First-principles data

ZrNiRhIn in F-43m by r2SCAN => unscreened Drude plasma frequency ħω_p 2.20 eV, lowest bare plasma energy over all polarisations 2.05 eV, energy of the lowest plasmon mode 14.00 eV, percentage of solar radiation absorbed by an opaque slab 48 %, T_lum (film thickness 10 nm) 26 %, average interband contribution to Im(ε) in the 800–2500 nm range 40
ScCo in Cmcm by r2SCAN => volume per atom 16 Å^3/atom [experiment: ScCo (Pm-3m): volume = 15.55 Å³/atom (diffraction)]
Rb2Pb(SeO4)2 in R-3m by r2SCAN => E_form -1.3 eV/atom
Hf2Sn3Se10 in C2/m, -0.75% biaxial strain in the (001) plane by r2SCAN+D3(BJ) => D(E) averaged from about 0.4 eV below to about 0.4 eV above E_F 0.151 states/eV per atom, strain energy 0.833 meV atom⁻¹, average in-plane stress (σ_xx + σ_yy)/2 (tensile > 0) -0.609 GPa
CoCrO4H2 in P-3m1 by r2SCAN+U => net magnetic moment μ 0.0 μB per atom
KTe3O6F in R-3 by r2SCAN => max. polar LO freq. 752 1/cm
Zr2Ni2Sn in P4/mbm, (110) surface, terminated by a half-occupied layer of Sn over Zr by r2SCAN => outward relaxation of surface Sn atoms relative to the slab center -0.05 Å
SrB2S4 in Cc by r2SCAN => hole effective mass m_h* at 15° to the [101] axis 1.4 m_0, m*_h,b 1.6 m_0, hole effective mass m_h* at 10° to the [10−1] axis 4.3 m_0